{"compound": "Mg2Be2As3", "space_group": "R-3m", "method": "r2SCAN", "ΔEf [eV/atom]": -0.44}
{"compound": "LaIn2", "space_group": "P6/mmm", "method": "r2SCAN", "atomic volume [Å³ per atom]": 28.3}
{"compound": "BaSrPI", "space_group": "R-3m", "system": "gap: G0W0, wavelength: 450, thickness: 500", "method": "r2SCAN with independent particles and G0W0's gap", "polarization anisotropy of the absorption onset [eV]": 0.11, "linear absorption coefficient at a wavelength of 450 nm [per μm]": 7.60, "photovoltaic efficiency limit for an absorber thickness of 500 nm [%]": 12.5, "ε∞ (IPA)": 4.98}
{"compound": "BaSbSe2I", "space_group": "Cmcm", "method": "PBE", "theoretical bandgap energy [eV]": 0.40}
{"compound": "wurtzite ZnTe", "method": "LDA", "ΔEf [eV/atom]": -0.37, "observed": "ZnTe (F-43m): formation enthalpy = -30 kcal/mol (298 K)"}
{"compound": "C49-TiSi2", "method": "PBEsol", "Debye temperature (elastic) [K]": 723.5, "observed": "TiSi2 (Fddd): Debye temperature = 727 K (single crystal, from elastic constants, Hill average of Nakamura's measured single-crystal elastic constants)"}
{"compound": "rock-salt TiC", "system": "at 3 GPa", "method": "LDA", "remark": "without LO-TO splitting", "ω_max(Γ) [cm-1]": 564}
{"compound": "WSeTe", "space_group": "P-3m1", "system": "sheet, 3 layers", "method": "PBE+D3(BJ)", "energy of cleavage [J/m2]": 0.64}
{"compound": "MgF2", "space_group": "P-31m", "method": "PET-OMAD, quasi-harmonic to first order (on a structure that the potential relaxed and DFT didn't)", "direction-averaged linear CTE at 300 K (MLIP) [×10⁻⁶ K⁻¹]": 11.0, "mean αL (ML potential, 300–1000 K) [×10⁻⁶ K⁻¹]": 13.1, "MLIP-predicted coefficient of thermal expansion αa at 300 K [×10⁻⁶ K⁻¹]": 12.6, "linear thermal expansion coefficient along the b axis at 300 K from a machine-learned potential [×10⁻⁶ K⁻¹]": 12.6, "axial thermal expansivity (1/c)(dc/dT) at 300 K from an ML potential [×10⁻⁶ K⁻¹]": 7.7, "observed": "MgF2 (P42/mnm): linear thermal expansion coefficient = 11 10⁻⁶/K (300 K), linear thermal expansion coefficient = 8.9 10⁻⁶/K (single crystal, in the basal plane, at 273 or 293 K), linear thermal expansion coefficient = 14.5 10⁻⁶/K (along c, 293 K)"}
{"compound": "MgO", "system": "+0.8% uniaxial strain along [001]", "method": "PBEsol", "lowest optical-branch frequency at the BZ center (negative for an imaginary mode) [cm-1]": 366.7}
{"compound": "Fe3VO6", "space_group": "C2", "method": "r2SCAN+U", "largest local moment [Bohr magnetons]": 3.91, "saturation magnetic polarisation Js [T]": 0.21}
{"compound": "Ru2Pt", "space_group": "P-3m1", "method": "PBE", "DOS within ~0.2 eV of EF [states/eV per atom]": 1.092, "⟨vF⟩ [10⁵ m/s]": 4.957}